Simulation summary

EuTe₂ (P4/nmm, tetragonal) was studied in r²SCAN+rVV10, at 300 K with vibrations, where its phonon-corrected volume V at 300 K from the r2SCAN meta-GGA equals 31.44 Å^3/atom.

Within r²SCAN, at 300 K with vibrations, chalcopyrite InAgS₂ is found to have a phonon-corrected volume V at 300 K from the r2SCAN meta-GGA of 24.77 Å^3/atom. When InAgS2 (I-42d) is measured, the volume is 24.16 Å³/atom (diffraction).

RuMgSb (P4/nmm, tetragonal) was studied in r²SCAN, at 300 K with vibrations, where its phonon-corrected volume V at 300 K from the r2SCAN meta-GGA equals 19.75 Å^3/atom.

Rh₃TmB₂ (P6/mmm, hexagonal) was studied in r²SCAN, at 300 K with vibrations, where its phonon-corrected volume V at 300 K from the r2SCAN meta-GGA equals 13.04 Å^3/atom.

Within r²SCAN, at 300 K with vibrations, KBa2LuSi2O8 (C2/c) is found to have a phonon-corrected volume V at 300 K from the r2SCAN meta-GGA of 15.37 Å^3/atom.

Within r²SCAN, at 300 K with vibrations, chalcopyrite LiInS2 (I-42d) is found to have a phonon-corrected volume V at 300 K from the r2SCAN meta-GGA of 23.15 Å^3/atom. In experiments on LiInS2 (Pna21), the volume is 22.43 Å³/atom (diffraction).

Li₆NdB₃O₉ (P2₁/c, monoclinic) was studied in r²SCAN, at 300 K with vibrations, where its phonon-corrected volume V at 300 K from the r2SCAN meta-GGA equals 10.52 Å^3/atom.

Within r²SCAN, at 300 K with vibrations, marcasite-type RuP₂ (Pnnm, orthorhombic) is found to have a phonon-corrected volume V at 300 K from the r2SCAN meta-GGA of 14.68 Å^3/atom. Measurements on it find a volume of 14.42 Å³/atom (diffraction).

Within r²SCAN+rVV10, at 300 K with vibrations, SnZnNa₂S₄ (I4̄2m, tetragonal) is found to have a phonon-corrected volume V at 300 K from the r2SCAN meta-GGA of 21.39 Å^3/atom.

Al₂Cu₂Si₃P₇ (C2, monoclinic) was studied in r²SCAN, at 300 K with vibrations, where its phonon-corrected volume V at 300 K from the r2SCAN meta-GGA equals 18.69 Å^3/atom.